When a H interstitial (H_{i}) in hexagonal LaHPo (P-6m2, no. 187) is calculated with HSE06, the transition level ε(+/−) measured from the VBM is 1.63 eV and the transition level ε(+/−) measured down from the CBM is 0.60 eV.
We ran r2SCAN+U on PaMo5O16 (P2) and found that its atomic volume is 13 Å³ per atom.
When MoP (I41md) is calculated with r2SCAN, the electron–phonon coupling constant λ is 0.56, the Σλ_ν/λ for the three lowest phonon branches (ν = 1–3) is 43 %, the SC transition temperature (Tc) is 3.3 K, the T_c (anisotropic) is 4.8 K, the McMillan T_c is 3.7 K and the T_c^AD is 3.8 K.
When a vacancy–Mg defect pair (Vac_{O}–Mg_{Zr}) in monoclinic ZrO2 is calculated with r2SCAN, the lowest energy found at a separation of 3.61 Å relative to the nearest-neighbor pair (charge state 0) is 0.90 eV, the lowest energy found at a separation of 3.75 Å relative to the nearest-neighbor pair (charge state 0) is 1.01 eV, the lowest energy found at a separation of 3.96 Å relative to the nearest-neighbor pair (charge state 0) is 0.90 eV, the lowest energy found at a separation of 4.31 Å relative to the nearest-neighbor pair (charge state 0) is 0.92 eV, the lowest energy found at a separation of 4.57 Å relative to the nearest-neighbor pair (charge state 0) is 0.93 eV and the lowest energy found at a separation of 4.81 Å relative to the nearest-neighbor pair (charge state 0) is 0.91 eV.
When bilayer Ta2Se3 is calculated with r2SCAN+rVV10 (remark: this method failed a lab check: work of separation), the interlayer separation energy is 0.331 J m⁻².
We ran r2SCAN on CaP3 (C2/m) and found that its interband imaginary permittivity ε″ at 0.5 eV is 1.8, its interband imaginary permittivity ε″ at 0.75 eV is 1.2, its interband imaginary permittivity ε″ at 1 eV is 1.2, its interband imaginary permittivity ε″ at 1.25 eV is 1.4, its interband imaginary permittivity ε″ at 1.5 eV is 2.4 and its interband imaginary permittivity ε″ at 2 eV is 4.5.
When tetragonal WRu2Ni (I4/mmm, no. 139) is calculated with PBEsol, the softest optical mode frequency at q = 0 (negative if unstable) is 134.3 cm-1.
We ran r2SCAN on LaY2Pd2AgIn3 (Amm2) and found that its B_0 is 83 GPa.
When CdBe2F6 (C2/c) is calculated with r2SCAN, the minimum beryllium–fluorine bond distance d_min is 1.52 angstrom and the minimum cadmium–fluorine bond distance d_min is 2.14 angstrom.
When N incorporated on the Se sublattice (N_{Se}) in orthorhombic CdZn3Se4 (Amm2, no. 38) (site 2b at 0.5 0 0.86, in the growth that favours it most) is calculated with r2SCAN+rVV10 with HSE06 band edges (remark: further charges may be stable), the formation energy (E_F = E_g/2) is 1.87 eV.
We ran r2SCAN on tetragonal Ti2MnNiPt2Ga2 (P-4m2, no. 115) (remark: metallic, and in good metals electrons carry most of the heat) and found that its B/G is 3.04, its longitudinal sound velocity is 4.56 km s⁻¹, its transverse sound velocity is 2.18 km s⁻¹, its Debye velocity is 2.45 km s⁻¹, its characteristic Debye temperature Θ is 301 K and its minimum phonon thermal conductivity is 0.84 W m⁻¹ K⁻¹.
When Mg2Ni2Al (Immm) is calculated with r2SCAN, the partial DOS of Ni 3d states at E_F per eV and Ni atom is 0.41 and the partial DOS of Al 3p states at E_F per eV and Al atom is 0.54.
We ran r2SCAN on orthorhombic AgAlSnS4 (Imma, no. 74) and found that its effective mass of electrons is 0.25 mₑ.
When monoclinic BiCuS2 (Pm, no. 6) is calculated with r2SCAN shifted to the HSE06 gap, the index of refraction at 44° to the a-axis for a wavelength of 589 nm is 4.08, the refractive index n_b at 589 nm is 4.13 and the refractive index at 589 nm at 29° to the c axis is 4.67.
We ran GW (G0W0@r2SCAN) on monoclinic Sr2Sb2O2S3 (C2/m, no. 12) (-2.4% biaxial strain in the (001) plane) and found that its calculated E_g^dir is 2.191 eV. Experiment gives unstrained Sr2Sb2O2S3 (P21/c) a band gap of 2.44 eV (powder, diffuse reflectance).
We ran r2SCAN on rhombohedral Pa4PuO10 (R-3m, no. 166) and found that its DOS at the Fermi level is 0.43 per eV per atom.
When tetragonal ZnCdO2 (P4/mmm, no. 123) is calculated with HSE06, the calculated band gap is 0.9 eV.
We ran r2SCAN on tetragonal HfTi2Ta (P4/mmm, no. 123) and found that its minimum titanium–tantalum bond distance d_min is 2.82 angstrom and its minimum hafnium–titanium bond distance d_min is 3.01 angstrom.
When tetragonal HfCuAu (P4/mmm, no. 123) is calculated with r2SCAN, the mean Bader basin volume V_Bader of Hf is 13.7 Å^3, the mean Bader basin volume V_Bader of Cu is 14.7 Å^3 and the mean Bader basin volume V_Bader of Au is 21.6 Å^3.
We ran DD-RSH-CAM with spin-orbit coupling on Zn5Al2S8 (C2) and found that its calculated band gap is 4.3 eV.
We ran r2SCAN with HSE06 band edges on O vacancy in NaPrO2 (I41/amd) (remark: further charges may be stable) and found that its zero-phonon line for electron capture in charge state +2 is 2.38 eV, its d_FC (electron capture, initial charge state +2) is 0.86 eV, its avg. phonon energy (e⁻ capture at q = +2) is 45 meV, its lower-bound Huang-Rhys factor for capture of an electron by the defect with charge +2 is 19.2, its classical CC-diagram barrier to nonradiative electron trapping by a defect of charge +2 is 0.68 eV and its luminescence peak if a centre of charge +2 captures an electron radiatively is 1.52 eV.
When orthorhombic BaRhIn4 (Pmma, no. 51) is calculated with linear response in r2SCAN, the electron-phonon interaction constant λ is 0.28.
We ran r2SCAN on orthorhombic PuSi (Pnma, no. 62) and found that its shear modulus is 54.7 GPa, its Young's modulus E is 133 GPa, its Poisson's coefficient ν is 0.22, its mass per unit volume is 10.1 g/cm^3, its modulus of hydrostatic compression is 78.5 GPa and its universal elastic anisotropy index is 0.29. Experimentally, PuSi (Pnma) has a density of 10.15 g/cm³ (orthorhombic, B27 (FeB type), calculated from lattice constants, X-ray).
When amorphous Ni60Nb31Mo9 is calculated with r2SCAN (remark: a learned potential made the glass), the harmonic heat capacity at 500 K is 0.335 J/(g K) and the harmonic heat capacity at 600 K is 0.337 J/(g K).